LuCa2Se3 [P-3m1, #164]
functional: DFT-r2SCAN
unscreened intraband plasma energy: 3.41 eV
minimum principal-axis bare plasma energy ħω_p,min: 1.77 eV
lowest plasmon energy ħω_pl: 1.75 eV
onset of interband transitions: 0.78 eV
transparency window width above the plasmon energy: 1.71 eV
αs (opaque sample): 62 %

ScAgTe2 [P-3m1, #164]
functional: DFT-HSE06
optical permittivity ε_opt: 11.9
refractive index: 3.45
optical anisotropy Δn: 0.117
reflectance in the transparent region below the gap: 0.303
electronic part of the polarisability (αel): 19.5 Å³ per formula unit

IrCoSr3O6 [C2/c, #15]
functional: DFT-HSE06
calculated energy band gap: 1.7 eV

C3H2AgN3O2 [P2_1/c, #14]
functional: r²SCAN+rVV10
hull distance: 408 meV/atom
E_coh: 4.76 eV/atom
crystallographic density Dx: 3.02 g/cm^3

LaZn3As3 [Pnma], Al on Zn's site, site 4c at 0.05 0.25 0.77
functional: r²SCAN with HSE06 band edges
remark: further charges may be stable
donor level (+1/0) above Ev: 0.44 eV
donor level (+1/0) below Ec: 0.01 eV

zinc-blende MnTe
functional: DFT-r2SCAN
bulk modulus B0: 40 GPa
expt.: MnTe (F-43m): bulk modulus 37 GPa (film, from Brillouin-scattering elastic constants)

HfCuGe [P63mc], on the lattice of HfCuSn
functional: DFT-PBEsol
density of states within about 0.2 eV of the Fermi energy: 0.375 states/eV per atom

AlInB2N4 [Pm, #6]
functional: evGW@r²SCAN
calculated direct band gap: 3.915 eV

Rh3Au2Al4 [I4/mmm]
functional: DFT-r2SCAN
volume per atom: 14 Å^3/atom

Sc6Se2S3 [C2/m]
functional: DFT-r2SCAN
unscreened intraband plasma energy: 2.54 eV
minimum principal-axis bare plasma energy ħω_p,min: 1.93 eV
lowest plasmon energy ħω_pl: 18.76 eV
negative of the ratio of the real to the imaginary part of the permittivity at 633 nm: 0.53
αs (opaque sample): 41 %
light transmittance τv of a 10 nm layer: 41 %

Y3ScAg2 [P4/mmm]
functional: DFT-r2SCAN
volume dependence of the magnetic moment, ∂ln m/∂ln V: -0.09
inverse volume compressibility: 60.1 GPa

C20H14P2O2 [P-1, #2]
functional: HISS
calculated energy band gap: 2.1 eV

AlB2-type TiB2 [P6/mmm, #191]
functional: DFT-r2SCAN
√⟨v_F²⟩: 6.01 10⁵ m/s
Drude plasma frequency for E ∥ a: 3.87 eV
plasma frequency along the b axis: 3.87 eV
c-axis plasma energy ħω_p: 3.62 eV

Cmce CoGe2(110) on P63mc InN(11-20)
functional: r²SCAN+rVV10 with HSE06 band edges
remark: this method failed a lab check: a barrier's change between two metals on one substrate
ΦBn: -0.69 eV
ΦBp: 1.37 eV

SnIrCa [P4/nmm, #129]
functional: DFT-r2SCAN
reflectance at 450 nm: 38 %
reflectance at 550 nm: 45 %
reflectance at 633 nm: 50 %
reflectance at 650 nm: 51 %

PbO2Br2 [C2/m, #12]
functional: r²SCAN+rVV10
total magnetic moment per atom: 0.0 Bohr magnetons per atom

amorphous Al2SiO5, Cr on Si's site, mean over sites
functional: DFT-HSE06
remark: this method failed its lab check; a learned potential made the glass; HSE06 spreads holes too much in silica; only 3 of 6 sites gave a value
effective electron–electron correlation energy U (charge state +1): 1.19 eV

amorphous Zn20Sn20O60, substitutional Si impurity at the Zn site (SiZn), average over sites
functional: DFT-HSE06
remark: this method failed its lab check; a learned potential made the glass; often metastable; the carrier often lies away from the defect
transition level (+2/0) above Ev: 2.86 eV
transition level (+2/0) below Ec: -0.36 eV

Al4AuGdGe2 [R-3m, #166], 155Gd nuclear gamma resonance (NGR) spectrum
functional: DFT-r2SCAN
Gd isomer shift relative to the SmPd3 source: 0.58 mm/s
e²qQ for Gd: 0.60 mm/s
main component Vzz of the EFG tensor at Gd: 1.35 ×10²¹ V/m²
asymmetry parameter of the electric field gradient at Gd: 0.00

NaCuBrI [P3m1]
functional: RPA@r²SCAN
heat of formation: -1.1 eV/atom

GaCu2LaCa2O7 [Ima2, #46]
functional: DFT-r2SCAN
⟨μ_spin(Cu)⟩ including induced moments: 0.64 μB

amorphous 65.3Al2O3–34.7ZrO2 (mol%)
functional: r²SCAN+rVV10
remark: a learned potential made the glass
300 K min. thermal conductivity (Cahill-Pohl): 1.3 W/m-K
Cahill–Pohl κ_min in the high-temperature limit: 1.6 W/m-K
longitudinal sound velocity: 6.95 km/s
transverse sound speed cT: 3.80 km/s

FeAc2LiO6 [Fm-3m, #225]
functional: r²SCAN+U
total magnetic moment per atom: 0.0 Bohr magnetons per atom

Cd6Eu11Sb12 [C2/m, #12]
functional: r²SCAN+rVV10
total magnetic moment per atom: 2.7 Bohr magnetons per atom

Y6C2O3N [C2/m]
functional: DFT-r2SCAN
bulk modulus B0: 148 GPa

Sc2AsS [I4_1/amd, #141]
functional: DFT-r2SCAN
G-modulus: 66 GPa
tensile modulus: 161 GPa

AlF3(01−12) (rhombohedral trifluoride type) covered by Al3Sc(111)
functional: r²SCAN+rVV10
remark: this method failed a lab check: a work of adhesion's change between two substrates
interfacial cleavage energy: 0.580 J m-2
metal–substrate work of adhesion Wa (not exceeding 2σ_metal): 0.579 J m-2
contact angle: 128 deg

Au2ScBaSb2 [P-3m1, #164]
functional: r²SCAN+rVV10
Ba 5d partial density of states at the Fermi level per eV per Ba atom: 0.64
Sc 3d partial density of states at the Fermi level per eV per Sc atom: 1.59
Au 5d partial density of states at the Fermi level per eV per Au atom: 0.069
Sb 5s partial density of states at the Fermi level per eV per Sb atom: 0.020
Sb 5p partial density of states at the Fermi level per eV per Sb atom: 0.22

MgSiAs2(001)/AlGaAs2(001) [zincblende (100)] heterojunction, coincidence cell 3
functional: DFT-HSE06
remark: not checked against measurements
valence band lineup (MgSiAs2 measured from AlGaAs2): -0.04 eV
conduction band lineup (MgSiAs2 measured from AlGaAs2): -0.06 eV

BiYO [I4/mmm, #139]
functional: r²SCAN+rVV10
total magnetic moment per atom: 0.0 Bohr magnetons per atom

Zr2CN [P4/mmm, #123]
functional: DFT-r2SCAN
G-modulus: 184 GPa
tensile modulus: 443 GPa

FeK3Cl5 [I422, #97]
functional: DFT-HSE06
highest Fe on-site moment magnitude within atom-centered spheres: 3.48 μB